DFT results

MgRu₆Si₅ in Immm by r2SCAN meta-GGA -> width of hyperbolic range 0.00 eV, mean interband ε2 from 800 to 2500 nm 7.5
Ni₈RhS₈ in Fm3̄m by r2SCAN meta-GGA -> nearest neighbours (Ni–S) 2.13 Å, nearest neighbours (Rh–S) 2.42 Å
CsBiVI₆ in P312 by r²SCAN+U+rVV10 -> electrons per atom (filled shells, Cs 5p) 6.0, band centre from the valence band top (filled shells, Cs 5p) -8.13 eV, electrons per atom (filled shells, Bi 6s) 2.0, band centre from the valence band top (filled shells, Bi 6s) -10.64 eV, electrons per atom (filled shells, Bi 6p) 2.3, electrons per atom (filled shells, V 3d) 3.7
Ag₃VS₄ in Pmn2₁ by r2SCAN meta-GGA -> electron mass (along c) 1.3 m_e, electron mass (along b) 2.8 m_e, electron mass (along a) 5.0 m_e
Nb₄CP₂N in P3̄m1 by r2SCAN meta-GGA -> volume 14 Å³/atom
Ir₂Si on top of Si (100), with Al segregation by r2SCAN meta-GGA -> interface energy -0.21 J/m²
ZrMnNi₆ in P4/mmm by r2SCAN meta-GGA -> energy of formation -0.3 eV/atom
ZnRh₂Se₄ in Fd3̄m, rhodium self-interstitial by r²SCAN with HSE06 band edges (remark: further charges may be stable) -> unpaired electrons (charge +2) 1, unpaired electrons (charge 0) 1
rock-salt scandium nitride in Fm3̄m by r2SCAN meta-GGA -> lattice constant a 4.510 Å, density 4.269 g/cm³, mean distance to the nearest neighbour 2.255 Å, mean distance from Sc to its 6 nearest neighbours 2.255 Å; vs experimental value: a = 4.502 Å (rocksalt), density = 4.21 g/cm³ (cubic, theoretical density)
PbHOBr in P6₃mc by SevenNet-l3i5 (machine-learned potential) -> volume 21 Å³/atom
Tutton salt (NH₄)₂Be₂NiF₈·6H₂O by r²SCAN+U+rVV10 -> quadrupole coupling size (Be) 0.077 MHz, highest NQR line (Be) 0.041 MHz, field gradient Vzz (Ni) -2.48 ×10²¹ V/m², field gradient's asymmetry (Ni) 0.12, quadrupole coupling size (Ni) 9.72 MHz, highest NQR line (Ni) 4.87 MHz
CsSeCN in Pnma by r²SCAN+rVV10 -> shear modulus 6.7 GPa, Young's modulus 17.6 GPa, Poisson ratio 0.32, density 3.66 g/cm³, hydrostatic bulk modulus 16.0 GPa, universal anisotropy index 1.1
melt-quenched amorphous Se₇₄Ge₂₁In₅ by r²SCAN with HSE06's shift (remark: a learned potential made the glass; this method failed a lab check: Tauc gap, between like materials) -> calculated Tauc gap 1.649 eV
Fe4Rh5Ir4 in I4/m by r2SCAN meta-GGA -> calculated band gap with spin-orbit coupling 0.00 eV
Ni₃Si on top of 4H-SiC (0001̄) by r²SCAN with HSE06 band edges (remark: this method failed its lab check) -> electron barrier 1.26 eV, hole barrier 1.88 eV
Mg₂SO in Cmmm by r²SCAN+D3(BJ) -> volume 17 Å³/atom
SiO₂ (silica) in Pm3̄m, (110) face by r2SCAN meta-GGA -> surface energy 0.8 J/m2; vs experimental value: SiO2 (amorphous): mean surface energy = 0.26 J/m² (296 K, total surface energy (enthalpy), heat of solution)
Zr₃(AsO₄)₄(O₂)₂ in P1̄ by r2SCAN meta-GGA -> elastic constant (C45) 13.8 GPa, elastic constant (C46) -3.3 GPa, elastic constant (C56) -4.2 GPa
CsLaO₂ in P6₃/mmc by r²SCAN shifted to the HSE06 gap -> refractive index at 589 nm (across c) 1.98, refractive index at 589 nm (along c) 1.92
Li₃AuO₃ in P4₂/mnm, conduction electrons by r²SCAN + spin-orbit coupling -> highest power factor over relaxation time (300 K) 11 ×10¹⁰ W/(m K² s), highest power factor over relaxation time (600 K) 18 ×10¹⁰ W/(m K² s), highest power factor over relaxation time (900 K) 19 ×10¹⁰ W/(m K² s)
CdSn₃Zn₂O₆ in Cmm2 by SG4 -> calculated band gap 0.0 eV
CsEuBr3 in Pnma by HSE06 hybrid DFT -> calculated least direct gap 3.32 eV; vs experimental value: optical gap = 2.9 eV (powder, diffuse reflectance)
BaGa₂Sn₂ in I4/mmm by r2SCAN meta-GGA -> electrons per atom (filled shells, Sn 5s) 1.5, band centre from the Fermi level (filled shells, Sn 5s) -7.09 eV, electrons per atom (filled shells, Sn 5p) 2.7, band centre from the Fermi level (filled shells, Sn 5p) -2.97 eV
Be₂GeS₄ in I4̄2m by r2SCAN meta-GGA -> density 2.95 g/cm³, energy above competing phases 37 meV/atom, cohesive energy 4.16 eV/atom
H interstitial at the rough Si(001)/SiO₂ interface, 1.69×10¹⁴ per cm² by HSE06 hybrid DFT (remark: another sort of site lies lower; an idealized interface; this method failed its lab check) -> segregation energy (from the interior of Si) -0.71 eV, potential step from the dopant (rise of SiO2's bands against Si's) 0.01 eV
Ti₂W in I4/mmm, -3% biaxial strain in the (001) plane by HSE06 hybrid DFT -> lowest optical phonon at the zone centre (negative if imaginary) 192.8 cm⁻¹
YbCo₄P₁₂ in Im3̄ by r2SCAN meta-GGA -> field gradient Vzz (Yb) 0.00 ×10²¹ V/m², field gradient Vzz (Co) -0.77 ×10²¹ V/m², field gradient's asymmetry (Co) 0.00, quadrupole coupling size (Co) 7.79 MHz, highest NQR line (Co) 1.67 MHz, field gradient Vzz (P) -4.60 ×10²¹ V/m²
Hg2CdO2(SO4) in P-1 by r2SCAN meta-GGA -> elastic constant (C11) 180 GPa, elastic constant (C12) 70.0 GPa, elastic constant (C13) 41.9 GPa, elastic constant (C22) 97.7 GPa, elastic constant (C23) 36.3 GPa, elastic constant (C33) 69.8 GPa
HfZrO4 in Pc, -1% biaxial strain in the (001) plane by HSE06 hybrid DFT -> calculated band gap 5.7 eV
ScBeCF in P6₃mc by r2SCAN meta-GGA -> density 3.31 g/cm³, energy above competing phases 124 meV/atom, cohesive energy 5.75 eV/atom
Co(BF4)2 in C2/c by r²SCAN+U+rVV10 -> hole mass (along c) 14 m_e
CaMo2Si2C in P4/mmm by r2SCAN meta-GGA -> volume 16 Å³/atom